MnCo2Ge in Fm-3m was studied in LDA, where its electronic density of states near the Fermi level (within about 0.4 eV) equals 0.504 states/eV per atom, its spin polarization near the Fermi level equals 32.42 % and its largest on-site spin moment equals 2.879 Bohr magnetons. In the lab, it shows an ordered moment of 3.25 μB (for Mn, XMCD).
Within PET-OMat-S (machine-learned potential), MgBePb2P4 in I-4 is found to have a frequency of the lowest Γ-point optical mode (negative values denote imaginary frequencies) of 63.32 cm^-1.
intermetallic Cu₃Au₈Ga₂ in No. 10 was studied in r2SCAN, where its distance between the nearest gold and gallium atoms equals 2.59 Å and its distance between the nearest copper and gold atoms equals 2.65 Å.
HPbSeCl in No. 12 (+3% biaxial strain parallel to (001)) was studied in LDA (remark: without LO-TO splitting), where its ω_max(Γ) equals 2209 cm^-1.
CsGeI2Br in Cm was studied in HSE06, where its calculated smallest direct band-gap energy Eg,dir equals 1.12 eV, its calculated electronic band gap Eg with SOC included equals 1.03 eV and its calculated lowest direct energy gap with spin–orbit effects equals 1.03 eV.
Within r²SCAN+rVV10, Laves phase CsBi2 in Fd-3m is found to have a reflectance at 450 nm of 62 %, a reflectance at 550 nm of 80 %, a reflectance at 633 nm of 88 % and a reflectance at 650 nm of 88 %.
Within HSE06 with spin–orbit coupling, holes in MgCdSn2P4 in I-4 is found to have a maximum S²σ/τ at room temperature of 15 ×10¹⁰ W/(m K² s), a maximum S²σ/τ at 600 K of 43 ×10¹⁰ W/(m K² s) and a maximum S²σ/τ at 900 K of 73 ×10¹⁰ W/(m K² s).
Within r2SCAN, the titanium vanadium carbide Ti₃VC₃ in No. 63 is found to have a volume of 11 Å³/atom.
SrZnSbF in No. 129 was studied in r2SCAN, where its DOS at EF with SOC equals 0.01 per eV per atom.
Within r2SCAN, chalcopyrite lithium indium sulfide in No. 122 (remark: without LO-TO splitting) is found to have an ω_max(Γ) of 373 cm^-1. Measurements on LiInS2 (Pna21) find a highest zone-centre phonon of 400 cm⁻¹ (at room temperature, by infrared reflectivity, on a single crystal).
half-Heusler LiMgAs was studied in HSE06, where its volume equals 20 Å³/atom.
MgCdHf2O6 in Amm2 was studied in r²SCAN+D3(BJ), where its volume equals 12 Å³/atom.
Within r²SCAN+rVV10, BaAu₂SiSe₄ in No. 23 (absolute temperature 600 K) is found to have a lattice thermal conductivity of 0.55 W/m·K, a lattice thermal conductivity κl in the absence of isotopic disorder of 0.55 W/m·K, a lattice thermal conductivity including grain-boundary scattering (100 nm grains) of 0.49 W/m·K, a thermal diffusivity due to phonons of 0.36 mm²/s, a volumetric heat capacity at constant volume of 1.51 MJ/(m³ K) and a heat-capacity-weighted relative anharmonic linewidth (% of phonon frequency) of 7.8.
Within r²SCAN+rVV10, VSbP in No. 51 (remark: the magnetic order is undecided) is found to have a largest atomic magnetic moment of 1.27 Bohr magnetons, a μ_0M_s of 0.11 T and a magnitude of the spin polarisation of the Fermi-level density of states of 21 %.
Within r²SCAN+rVV10, RbAuTe in P63/mmc is found to have a magnetization M of 0.0 μB/atom.
The Al vacancy in calcium aluminum nitride Ca₃AlN₃ in No. 14 was studied in r²SCAN with HSE06 band edges (remark: further charges may be stable), where its zero-phonon energy for hole capture at a centre of charge -1 equals 1.91 eV and its structural relaxation energy after a defect of charge -1 captures a hole equals 1.31 eV.